compound; symmetry; case; method; remark; result; experimental value
Ga4Ir3Sr; P4/mmm, #123; -; DFT-r2SCAN; -; "plasma frequency 4.39 eV; rms Fermi velocity 5.38 ×10⁵ m/s; resistivity times mean free path 14.8 ×10⁻¹⁶ Ω m²; lowest plasma frequency 4.20 eV; highest plasma frequency 4.49 eV; resistivity times mean free path along best axis 13.8 ×10⁻¹⁶ Ω m²"; -
TbVO4; I41/amd; holes; DFT-HSE06; -; "Seebeck coefficient at 300 K (doping 1e+18 per cm³) 723 μV/K; Seebeck coefficient at 300 K (doping 1e+19 per cm³) 525 μV/K; Seebeck coefficient at 300 K (doping 1e+20 per cm³) 329 μV/K; Seebeck coefficient at 300 K (doping 1e+21 per cm³) 153 μV/K"; -
TlNaCl2; R-3m, #166; -; r2SCAN+rVV10; -; "field gradient Vzz (Cl) 0.91 ×10²¹ V/m²; field gradient's asymmetry (Cl) 0.00; quadrupole coupling size (Cl) 1.80 MHz; highest NQR line (Cl) 0.898 MHz"; -
CoAc2RbO5; P4/mbm, #127; -; r2SCAN+U; -; "electrons per atom (filled shells, Rb 4p) 5.9; band centre from the valence band top (filled shells, Rb 4p) -9.56 eV; electrons per atom (filled shells, Co 3d) 7.0; band centre from the valence band top (filled shells, Co 3d) -3.57 eV; electrons per atom (filled shells, Ac 6d) 1.1; band centre from the valence band top (filled shells, Ac 6d) -2.18 eV"; -
VO2; P21/c, #14; -; r2SCAN+U; -; volume 10.3 Å³/atom; VO2 (C2/m): volume 11.42 Å³/atom (diffraction)
Pnma MoO3(100) on Cmce LaOS(110); -; -; r2SCAN+rVV10; -; "work of separation 0.53 J/m²; shortest distance across 2.42 Å; interface dipole 2.81 eV"; -
ZrGaCuTe3; P21/m, #11; -; r2SCAN+rVV10; -; energy of formation -0.55 eV/atom; -
CsRbScInO4; P2/m; on the lattice of CsRbTlInO4; r2SCAN+D3(BJ); -; static permittivity 43.3; -
MgV5O10; P1; -; r2SCAN+U shifted to the HSE06 gap; -; "refractive index at 589 nm (at 38° from b) 2.27; refractive index at 589 nm (at 25° from a) 2.71; refractive index at 589 nm (at 49° from c) 3.95"; -
SnCoMn2; F-43m, #216; uniaxial strain ε = -1.2% along [111]; HSE03; -; net moment 2.27 μB/atom; unstrained SnCoMn2 (F-43m): saturation moment per atom 0.745 μB (polycrystal, 5 K, SQUID)
CdY2Ge2; P4/mbm, #127; gold atom occupying a cadmium lattice site (Au_Cd), on 1 of 6 sublattice sites; DFT-HSE06; -; density of states within about 0.4 eV of the Fermi level 0.260 states/eV per atom; -
bixbyite-type Zr2ON2; Ibca, #73; neutral nitrogen-site vacancy (V_N), N-rich limit; DFT-r2SCAN; -; defect formation energy 3.92 eV; -
FeMn3AsP3; Pm, #6; -; DFT-r2SCAN; -; bulk modulus 93 GPa; -
Nb2VZrN4; Pmm2, #25; -; DFT-r2SCAN; -; "density 7.584 g/cm³; mean distance to the nearest neighbour 2.172 Å; lattice constant a 2.977 Å; lattice constant b 5.469 Å; lattice constant c 5.164 Å; mean distance from the V site to its 6 nearest neighbours 2.158 Å"; -
In2PdTi3; P4/mmm, #123; -; DFT-r2SCAN; -; "mean Bader basin volume (Ti) 12.7 Å³; mean Bader basin volume (Pd) 21.4 Å³; mean Bader basin volume (In) 24.3 Å³"; -
CuLiRbP; P21/m, #11; -; DFT-r2SCAN; -; calculated smallest direct gap 0.947 eV; -
film of FePt(001) (P4/mmm) on Bi2SiO5(100) (Cmc21); -; -; r2SCAN+rVV10; -; "shortest distance across 1.86 Å; interface dipole -1.19 eV"; -
amorphous Hf93La7 oxynitride with 35% N; -; -; r2SCAN+rVV10; a learned potential made the glass; density 9.66 g/cm³; -
SnPdSc; P-62m, #189; -; DFT-r2SCAN; -; calculated band gap 0.00 eV; -
Al3In4P3As4; Cm, #8; mercury atom occupying an aluminum lattice site (Hg_Al) (site 2 of 3), on 1 of 9 sublattice sites; r2SCAN+D3(BJ)-ATM; doubtful: the moment doesn't fit the electron count, so bands are partly filled on this k-mesh; "net spin moment of the cell 0.555 μB; largest spin moment on one atom 0.108 μB"; -
PdSb2S4; P21/c; -; r2SCAN+rVV10; -; "elastic constant (C11) 30.9 GPa; elastic constant (C12) 17.1 GPa; elastic constant (C13) 26.3 GPa; elastic constant (C22) 85.8 GPa; elastic constant (C23) 30.9 GPa; elastic constant (C33) 88.1 GPa"; -
SnPt2Sc2; P4/mbm, #127; -; DFT-r2SCAN; -; "electrons per atom (filled shells, Sc 3d) 1.8; band centre from the Fermi level (filled shells, Sc 3d) -2.73 eV; electrons per atom (filled shells, Pt 5d) 9.0; band centre from the Fermi level (filled shells, Pt 5d) -3.62 eV; electrons per atom (filled shells, Sn 5s) 1.5; band centre from the Fermi level (filled shells, Sn 5s) -7.69 eV"; -
MgNaF3; Pm-3m, #221; -; DFT-r2SCAN; -; "electrons per atom (filled shells, F 2p) 5.8; band centre from the valence band top (filled shells, F 2p) -1.38 eV"; -
molybdenite (MoS2); P63/mmc, #194; phosphorus atom occupying a molybdenum lattice site (P_Mo); r2SCAN+rVV10 with HSE06 band edges; -; "zero phonon line (electron capture at charge 0) 1.00 eV; relaxation energy (electron capture at charge 0) 0.01 eV; emission peak if radiative (electron capture at charge 0) 0.99 eV; emission width at 300 K (electron capture at charge 0) 0.06 eV"; -